DFT results

Within r²SCAN, CuZn₂InSe₄ (#121) is found to have a lattice thermal conductivity in its best direction at 300 K by the Boltzmann equation in r2SCAN of 8.28 W/(m K), a mean lattice thermal conductivity with one isotope of each element at 300 K by the Boltzmann equation in r2SCAN of 8.35 W/(m K), a share of the heat-carrying phonons' scattering that is by four-phonon collisions at 300 K by the Boltzmann equation in r2SCAN of 14.6 %, a free path beyond which half of the heat is carried at 300 K by the Boltzmann equation in r2SCAN of 120.8 nm, a lattice thermal conductivity along a at 300 K by the Boltzmann equation in r2SCAN of 8.23 W/(m K) and a lattice thermal conductivity along b at 300 K by the Boltzmann equation in r2SCAN of 8.23 W/(m K).
Within r²SCAN, orthorhombic ZnGeN2 (Pna21) (temperature: 300) is found to have a lattice thermal conductivity in its best direction at 300 K by the Boltzmann equation in r2SCAN of 66.70 W/(m K), a mean lattice thermal conductivity with one isotope of each element at 300 K by the Boltzmann equation in r2SCAN of 68.92 W/(m K), a share of the heat-carrying phonons' scattering that is by four-phonon collisions at 300 K by the Boltzmann equation in r2SCAN of 3.5 %, a free path beyond which half of the heat is carried at 300 K by the Boltzmann equation in r2SCAN of 458.4 nm, a lattice thermal conductivity along a at 300 K by the Boltzmann equation in r2SCAN of 61.83 W/(m K) and a lattice thermal conductivity along b at 300 K by the Boltzmann equation in r2SCAN of 63.08 W/(m K).
Within r²SCAN, α′-Ga₂S₃ (#9) is found to have a lattice thermal conductivity in its best direction at 300 K by the Boltzmann equation in r2SCAN of 10.66 W/(m K).
Within r²SCAN, Cu₂InGaS₄ (#121) is found to have a lattice thermal conductivity in its best direction at 300 K by the Boltzmann equation in r2SCAN of 8.81 W/(m K).
Within r²SCAN, ZrSnO₄ (#65) (temperature: 300) is found to have a lattice thermal conductivity in its best direction at 300 K by the Boltzmann equation in r2SCAN of 39.45 W/(m K), a mean lattice thermal conductivity with one isotope of each element at 300 K by the Boltzmann equation in r2SCAN of 30.37 W/(m K), a share of the heat-carrying phonons' scattering that is by four-phonon collisions at 300 K by the Boltzmann equation in r2SCAN of 3.6 %, a free path beyond which half of the heat is carried at 300 K by the Boltzmann equation in r2SCAN of 63.9 nm, a lattice thermal conductivity along a at 300 K by the Boltzmann equation in r2SCAN of 25.38 W/(m K) and a lattice thermal conductivity along b at 300 K by the Boltzmann equation in r2SCAN of 23.72 W/(m K).
Zn₃V₂O₈ (#166) (temperature: 300) was studied in r²SCAN, where its lattice thermal conductivity in its best direction at 300 K by the Boltzmann equation in r2SCAN equals 4.22 W/(m K), its mean lattice thermal conductivity with one isotope of each element at 300 K by the Boltzmann equation in r2SCAN equals 3.35 W/(m K), its share of the heat-carrying phonons' scattering that is by four-phonon collisions at 300 K by the Boltzmann equation in r2SCAN equals 11.8 %, its free path beyond which half of the heat is carried at 300 K by the Boltzmann equation in r2SCAN equals 21.0 nm, its lattice thermal conductivity along a at 300 K by the Boltzmann equation in r2SCAN equals 2.89 W/(m K) and its lattice thermal conductivity along b at 300 K by the Boltzmann equation in r2SCAN equals 2.89 W/(m K).
Within r²SCAN, InAsO₃ (#62) (temperature: 300) is found to have a lattice thermal conductivity in its best direction at 300 K by the Boltzmann equation in r2SCAN of 8.58 W/(m K), a mean lattice thermal conductivity with one isotope of each element at 300 K by the Boltzmann equation in r2SCAN of 8.18 W/(m K), a share of the heat-carrying phonons' scattering that is by four-phonon collisions at 300 K by the Boltzmann equation in r2SCAN of 3.6 %, a free path beyond which half of the heat is carried at 300 K by the Boltzmann equation in r2SCAN of 41.0 nm, a lattice thermal conductivity along a at 300 K by the Boltzmann equation in r2SCAN of 7.48 W/(m K) and a lattice thermal conductivity along b at 300 K by the Boltzmann equation in r2SCAN of 8.36 W/(m K).
Ag₂Ti₂VO₆(PO₄) (#4) was studied in r²SCAN+rVV10, where its lattice thermal conductivity in its best direction at 300 K by the Boltzmann equation in r2SCAN equals 1.79 W/(m K).
Within r²SCAN, Lu₂O₃ (#167) (temperature: 300) is found to have a lattice thermal conductivity in its best direction at 300 K by the Boltzmann equation in r2SCAN of 15.82 W/(m K), a mean lattice thermal conductivity with one isotope of each element at 300 K by the Boltzmann equation in r2SCAN of 15.63 W/(m K), a share of the heat-carrying phonons' scattering that is by four-phonon collisions at 300 K by the Boltzmann equation in r2SCAN of 4.0 %, a free path beyond which half of the heat is carried at 300 K by the Boltzmann equation in r2SCAN of 160.4 nm, a lattice thermal conductivity along a at 300 K by the Boltzmann equation in r2SCAN of 15.82 W/(m K) and a lattice thermal conductivity along b at 300 K by the Boltzmann equation in r2SCAN of 15.82 W/(m K). In experiments on Lu2O3 (Ia-3), the thermal conductivity is 12.5 W/(m K) (295 K).